Q: What conventional cell volume has been measured for ZnAl2O4 (spinel, Fd-3m, 56 atoms per cell, 298 K)?
A: 529.1 Å³, or 9.45 Å³ per atom.

Q: What conventional cell volume has been measured for Tl4HgBr6 (P4/mnc, Z = 2, diffraction)?
A: 710.3 Å³, or 32.29 Å³ per atom.

Q: What conventional cell volume has been measured for NaTl2RhF6 (Fm-3m, Z = 4, diffraction)?
A: 619.8 Å³, or 15.49 Å³ per atom.

Task: give the experimental result for C5H3N4 (P21/c, Z = 4, 173 K, diffraction).
Answer: conventional cell volume 510 Å³, or 10.63 Å³ per atom

Q: What conventional cell volume has been measured for Li4H5Rh (Cmcm, Z = 4, diffraction)?
A: 311.3 Å³, or 7.78 Å³ per atom.

Q: What conventional cell volume has been measured for Lu2S3 (ε, Al2O3 structure, R-3c, hexagonal axes, 30 atoms per cell)?
A: 710.6 Å³, or 23.69 Å³ per atom.

Q: What conventional cell volume has been measured for Na5AuSe12 (P21, Z = 2, diffraction)?
A: 950.5 Å³, or 26.40 Å³ per atom.

Q: What conventional cell volume has been measured for LaNiO3 (trigonal (rhombohedral) perovskite, R-3c, hexagonal axes, Z = 6, 300 K, hexagonal setting, powder XRD)?
A: 340.4 Å³, or 11.35 Å³ per atom.